DFT results

Compound, Symmetry, Case, Method, Remark, Result, experiment
Mg₂TaBO₆(021) slab, Pnma, -, r²SCAN, -, surface energy 1.2 J/m2, -
ordered ScSe₀.₅S₀.₅, R-3m, -, r²SCAN, -, net moment 0.0 μB/atom, -
Ca₂Bi, I4/mmm, -, r2SCAN+rVV10, -, energy above hull 0.0 meV/atom; cohesive energy 3.26 eV/atom; density 4.91 g/cm³; formation energy with spin-orbit coupling -0.912 eV/atom, -
Nb3Ru3Pd2, Pmmm, -, r²SCAN, -, plasma frequency 5.12 eV; rms Fermi velocity 4.48 ×10⁵ m/s; resistivity times mean free path 9.06 ×10⁻¹⁶ Ω m²; lowest plasma frequency 4.39 eV; highest plasma frequency 5.52 eV; resistivity times mean free path along best axis 8.08 ×10⁻¹⁶ Ω m², -
MnGeTeO6, P312, -, r2SCAN+U, -, mean electron mass 0.38 m_e, -
Cs₂KInBr₄, P2/m, 1.5 GPa, LDA, -, calculated smallest direct gap 2.878 eV, -
Mg3ZnS4, P-43m, S vacancy, r2SCAN with HSE06 band edges, -, emission width at 300 K (hole capture at charge +1) 0.63 eV, -
NaLaIn₂Br₆, R3, -, r2SCAN+rVV10 shifted to the HSE06 gap, -, onset of direct absorption at 1 per μm 4.09 eV; calculated onset above band gap 0.03 eV; onset of direct absorption at 10 per μm 4.27 eV; direct absorption at 589 nm 0.00 per μm; efficiency of an ideal solar cell 0.5 μm thick by direct absorption 0.0 %, -
alpha-divanadium pentoxide, Pmmn, self-trapped hole, r2SCAN+rVV10, -, trapping energy 0.38 eV; level above valence band 1.26 eV; distortion energy 0.88 eV; hopping barrier 0.16 eV, -
Ag5Ge, C2/m, -, BEEF-vdW, -, density of states within about 0.2 eV of the Fermi level 0.324 states/eV per atom, -
"amorphous Se-Sb-Ge (30 at.% Sb and 11 at.% Ge, balance Se)", -, -, r²SCAN, a learned potential made the glass, static dielectric constant 18.356, -
ZnN₄H₈Te(001) slab, P2₁, "outermost layer H, subsurface H (out of HTe), NH (out of N₂H₃), N, half a layer of H, NH₂ (out of N₂H₃), H, Te (out of HTe) and Zn, from the bulk band edges", HSE, -, surface ionization energy 4.7 eV, -
YSc₄InN₆, Pm, "neutral N monovacancy (VN) (next to 1 In and 5 Sc), 24-atom simulation cell, with respect to the elemental phases", SevenNet-0 (machine-learned potential), -, defect formation energy 3.3 eV, -
MoRuP, Pnma, -, r²SCAN, -, unscreened plasma energy of free electrons 2.17 eV; least unscreened plasma energy over polarisations 1.98 eV; sunlight absorbed by an opaque piece 42 %; daylight through a 10 nm film 13 %; mean interband ε2 from 800 to 2500 nm 34, -
Rb₂NaCoH₆, Fm-3m, -, r²SCAN, -, electron density of states mass 1.7 m_e; effective density of conduction states at 300 K 5.7e+19 per cm³; distance to the next conduction band 2.12 eV; distance to the next valence band 0.00 eV, -
MnAg₂AuS₄, I-42m, -, HSE, -, density of states within about 0.4 eV of the Fermi level 0.401 states/eV per atom; spin polarisation near the Fermi level 56.82 %; highest zone-centre vibration of the computed cell 326.6 cm⁻¹; largest spin moment on one atom 3.842 μB, -
ordered Sr₀.₈Ca₀.₂O, I4/m, "Pm replacing Ca (PmCa), in the growth regime where the defect forms most readily", r2SCAN with HSE06 band edges, further charges may be stable, formation energy with Fermi level at valence band top (charge +1) -4.30 eV; formation energy with Fermi level at valence band top (charge 0) 0.57 eV, -
CaCr₄O₈, R-3m, -, r2SCAN+U, -, energy of formation -2.4 eV/atom, -
NaYbP2S6, P-1, -, r2SCAN+rVV10, -, states at the Fermi level per eV per atom of its element (Yb 5d) 0.032; states at the Fermi level per eV per atom of its element (Yb 4f) 4.20; states at the Fermi level per eV per atom of its element (P 3p) 0.14; states at the Fermi level per eV per atom of its element (S 3p) 0.085, -
hexagonal ZnIn2S4, P-3m1, holes, r2SCAN + SOC, "The undoped crystal's own electrons and holes change the coefficient by 10 μV/K or more up to 10¹⁹ per cm³ at 600 K and up to 10²⁰ at 900 K, and the second set's often at heavier doping and lower temperature too. Those values, of which some even have their sign reversed, hang on the gap, and on giving electrons and holes the same relaxation time. r2SCAN usually makes a gap too narrow. HSE06 gives these bands a gap of 1.00 eV", Seebeck coefficient at 900 K (doping 1e+18 per cm³) -217 μV/K; Seebeck coefficient at 900 K (doping 1e+20 per cm³) 345 μV/K; Seebeck coefficient at 900 K (doping 1e+21 per cm³) 164 μV/K, -
Pd6Cu5Sb, Cmmm, -, r²SCAN, -, interband ε2 (3 eV) 9.2; interband ε2 (5 eV) 5.5, -
VMn2Ga, P4/mmm, -, PET-OMat-S (machine-learned potential), -, volume 13 Å³/atom, VMn2Ga (Fm-3m): volume = 14.15 Å³/atom (diffraction)
Cu2HgSnTeSe3, Cm, at 300 K, r2SCAN+rVV10, -, cubic forces at classical thermal displacements percent of harmonic 24; four phonon percent of heat carrying phonons scattering 25; tunnelling percent of conductivity 5, -
RuSi₂, P4/mmm, -, r²SCAN, -, energy of formation -0.4 eV/atom, RuSi2 (phase not stated): formation enthalpy = -16 kcal/mol (298 K)
TmZn, Pm-3m, -, r2SCANh, -, isotropic shear modulus 44.1 GPa; isotropic Young's modulus 110 GPa; isotropic Poisson's ratio 0.248; elastic constant C11 110 GPa; elastic constant C12 54.1 GPa; elastic constant C13 54.1 GPa, "shear modulus = 38.1 GPa (single crystal, 300 K, Hill average of measured single-crystal elastic constants), Young's modulus = 97 GPa (single crystal, 300 K, Hill average of measured single-crystal elastic constants), Poisson's ratio = 0.27 (single crystal, 300 K, Hill average of measured single-crystal elastic constants), C11 = 103.03 GPa (300 K), C12 = 55.23 GPa (300 K)"
caesium nitrate-II, -, -, r²SCAN, -, "electrons per atom (filled shells, Cs 5p) 6.0; band centre from the valence band top (filled shells, Cs 5p) -6.12 eV; electrons per atom (filled shells, N 2p) 1.8; band centre from the valence band top (filled shells, N 2p) -7.66 eV; electrons per atom (filled shells, O 2p) 4.5; band centre from the valence band top (filled shells, O 2p) -2.93 eV", -
MnAu6, P4/mmm, -, r²SCAN, -, states at the Fermi level 0.31 per eV per atom, -
Ni₂ZrSb, P6₃/mmc, -, PBEsol + SOC, -, resistivity rise at 300 K 0.36 % per K; resistivity at 77 K 8.8 μΩ cm; resistivity of 8nm wire along best of three axes at 300 K 56 μΩ cm; current weighted mean free path at 300 K 4.2 nm; Drude lifetime at 300 K 9.8 fs; electronic thermal conductivity by Wiedemann Franz at 300 K 14 W/(m K), -
La₉Al₃O₂, P-3m1, -, r²SCAN, -, "electrons per atom (filled shells, O 2p) 4.6; band centre from the Fermi level (filled shells, O 2p) -5.51 eV", -
SrSc2(SeO3)4, P-1, "Mn on Sc's site, site 1e at 0.5 0.5 0", r2SCAN with HSE06 band edges, further charges may be stable, zero phonon line (hole capture at charge -1) 2.84 eV; relaxation energy (hole capture at charge -1) 1.39 eV; mean phonon energy (hole capture at charge -1) 60 meV; lower bound on the Huang Rhys factor (hole capture at charge -1) 23.0; classical barrier to nonradiative capture (hole capture at charge -1) 0.37 eV; emission peak if radiative (hole capture at charge -1) 1.44 eV, -
HgCd₅S₂Te₄, P3m1, -, PBEsol+D3(BJ), doubtful: it includes the strain energy of another functional's geometry, energy of formation -0.3 eV/atom, -
Sc₆CoNi₂, Immm, -, r²SCAN, -, largest spin moment within a sphere 1.36 μB, -